PuMnAl₂ [No. 63]
functional: r2SCAN
V/N: 17.9 A^3/atom

As2O3 [P21]
functional: r2SCAN+rVV10
V/N: 15.9 A^3/atom
experiment: As2O3 (P21/c): volume 16.34 Å³/atom (298 K, diffraction)

Sc₄BiSb₂Te [No. 10]
functional: r2SCAN+rVV10
V/N: 25.5 A^3/atom

Bi₂S₃ [No. 11]
functional: PBEsol
V/N: 28.1 A^3/atom
experiment: Bi2S3 (Pnma): volume 25.36 Å³/atom (diffraction)

Hf₂ZrC [No. 12]
functional: vdW-DF3-opt2
V/N: 18.1 A^3/atom

cinnabar (HgS), +1% biaxial strain in the (0001) plane
functional: rev-vdW-DF2
V/N: 24.9 A^3/atom
experiment: unstrained HgS (P3221): volume 23.55 Å³/atom (diffraction)

BiCdPuO₆ [No. 163]
functional: r2SCAN+U
V/N: 14.6 A^3/atom

rock salt ScO
functional: r2SCAN
V/N: 11.0 A^3/atom

CaZr₂SeO₈ [No. 65]
functional: HSE06
V/N: 12.0 A^3/atom

CdNbAu₂ [No. 123]
functional: optB86b-vdW
V/N: 18.0 A^3/atom

Na₃ScCl₆ [No. 193]
functional: r2SCAN+rVV10
V/N: 24.4 A^3/atom

VRh₂ [No. 139]
functional: MACE-MPA-0 (machine-learned potential)
V/N: 13.9 A^3/atom

BaPt₃Cu₂ [No. 191], +2.4% uniaxial strain along [0001]
functional: HSE06
V/N: 18.4 A^3/atom

In4GaAlN6 [P3]
functional: r2SCAN
V/N: 13.9 A^3/atom

K₃Pm₂SmTe₆ [No. 12]
functional: r2SCAN+rVV10
V/N: 36.3 A^3/atom

ilmenite AgSbO₃ [No. 148]
functional: r2SCAN
V/N: 13.8 A^3/atom
experiment: AgSbO3 (Fd-3m): volume 13.44 Å³/atom (298 K, diffraction)